GaN, +1.5% axial strain in the [11-20] direction | RPBE | low-frequency dielectric constant 11 [measured: unstrained GaN (wurtzite, P63mc): static permittivity = 10]
half-Heusler LiAlSi | DFT (PBEsol) | lowest zone-center optical phonon frequency (negative if imaginary) 348.7 cm-1
ZnSc2Al2O7 (R3m), (10-17) surface | DFT (r2SCAN) (remark: may be polar) | surface formation energy 1.6 J m⁻²
β-cristobalite SiO2 (I-42d), at 8 GPa | mBJ | electron effective mass m* 0.57 m_0 [measured: SiO2 (amorphous): electron mass = 0.5 m_e (film, tunnelling effective mass, thermally grown thin oxide, Fowler-Nordheim tunnelling)]
antifluorite Rb2S (Fm-3m) | GW (G0W0@PBE) | theoretical direct band gap 4.088 eV
rhombohedral KLaS₂ (R-3m, rhombohedral) | DD-r2SCANH with spin-orbit coupling | bandgap difference (lowest direct − fundamental, DD-r2SCANH) 0.30 eV
trigonal Ag₂MnCl₆ (P-31m, trigonal) | r2SCAN+U | site magnetic moment (max.) 4.08 Bohr magnetons | magnetization 0.18 T | spin polarization ratio at the Fermi energy (absolute value) 99 % | energy gain of the FM state over the most stable alternative spin configuration 80.5 meV per magnetic atom
orthorhombic CuF₂ (Pna2₁, orthorhombic) | r2SCAN+rVV10 | formation energy per atom -1.8 eV/atom [measured: CuF2 (P21/c): formation enthalpy = -542.7 kJ/mol (298 K)]
KSrNb2O6 (Fm-3m) | DFT (r2SCAN) | spectral width of the transparent region above the lowest plasmon frequency 2.32 eV | width of the photon-energy interval showing hyperbolic behaviour 0.00 eV | CIELAB chroma 27 | L* 18 | a* 8 | colour coordinate b* -26
orthorhombic RhSbSe (Pca2₁, orthorhombic) | r2SCAN+D4 | formation energy per atom -0.7 eV/atom
rutile HfO2 (P42/mnm) | DFT (PBEsol) | mass per unit volume 9.339 g/cm3 | mean nearest-neighbor separation 2.084 Å | unit cell dimension a 4.826 Å | unit-cell edge length c 3.214 Å | ⟨d⟩ from the Hf site to its 6 NNs 2.085 Å [measured: HfO2 (phase not stated): density = 10.108 g/cm³ (X-ray diffraction)]
tetragonal Al₂AsSb (P-4m2, tetragonal) | PBE0 | theoretical bandgap energy 2.0 eV
monoclinic Na₁₁Zr₈Ti₂S₂₄ (C2/m, monoclinic) | DFT (PBEsol) (remark: the magnetic order is undecided) | net spin moment 0.1 μ_B/atom
tetragonal ThFe₁₂ (I4/mmm, tetragonal) | DFT (r2SCAN) | volume 13 Å³ per atom
EuSnP (P4/nmm) | DFT (r2SCAN) | shear modulus μ 34 GPa | Young's modulus E 84 GPa
tetragonal TaNbN₂ (P4/mmm, tetragonal) | vdW-DF-cx | volume 11 Å³ per atom
okayamalite (Ca₂SiB₂O₇) | DFT (r2SCAN) | mass per unit volume 3.31 g/cm3 | signed distance to the hull of all other phases (positive above) -1 meV per atom | cohesive energy per atom 6.50 eV/atom
cubic NaSbF₆ (Fm-3m, cubic) | r2SCAN+rVV10 | volume 18 Å³ per atom [measured: volume = 17.13 Å³/atom (diffraction)]
trigonal Cs₃YSb₂O₆ (P-3m1, trigonal) | the Bethe-Salpeter equation (on r2SCAN's bands) | total oscillator strength of the lowest bright exciton 1.84 per nm³ | singlet–triplet energy gap ΔEST 640.9 meV | lowest bright exciton oscillator strength for optimally polarised light 2.8 per nm³ | Bethe-Salpeter binding energy Eb of the first singlet exciton 0.685 eV | energy of the first bright exciton relative to the lowest singlet exciton 0.000 meV | E(first non-dark singlet) − E(S1) 0.000 meV
orthorhombic Sc₃RuC₄ (Immm, orthorhombic) | r2SCANh | theoretical bandgap energy 0.0 eV
V₂Se₃Te, atomically thin sheet, under an in-plane biaxial strain of -1.2% | DFT (PBE) | largest single-site spin moment (m_max) 0.923 Bohr magnetons | strain energy 3.063 meV per atom | average in-plane stress (tensile positive) -1.121 N/m
rhombohedral BaCe₂EuO₆ (R3, rhombohedral) | DFT (r2SCAN) | mass per unit volume 6.46 g/cm3 | cohesive energy per atom 6.34 eV/atom
NaCl-type ScSb | MS2 | volume 25 Å³ per atom [measured: volume = 25.05 Å³/atom (diffraction)]
wurtzite AlP(10-10) slab, 16.8 Å slab | vdW-DF-cx | surface ionisation energy 5.8 eV